Simulation summary

HSE06 gives InAgS2 (Pmn21) a theoretical min. direct gap of 0.21 eV, a theoretical band gap with SOC of 0.15 eV and a theoretical smallest direct gap including spin–orbit coupling (SOC) of 0.21 eV. Experiment gives InAgS2 (I-42d) a band gap of 1.87 eV (300 K) and a band gap of 1.86 eV (300 K, polarized electroreflectance). r2SCAN+rVV10 with HSE06 band edges predicts that P63/mmc La(0001) on P63mc AlN(0001)A, fit 3 (remark: this method failed a lab check: a barrier's change between two metals on one substrate) has a Schottky barrier height for electrons of 3.08 eV and a Schottky barrier height for holes of 2.56 eV. r2SCAN+rVV10 predicts that CdCu2Te3O8Cl2 (P2/c) has an electron effective mass m* of 15.00 m_0. r2SCAN predicts that TbPm3Na4S8 (R-3m) has an energy above hull (E_hull) of 2 meV per atom and a D_calc of 4.12 g cm⁻³.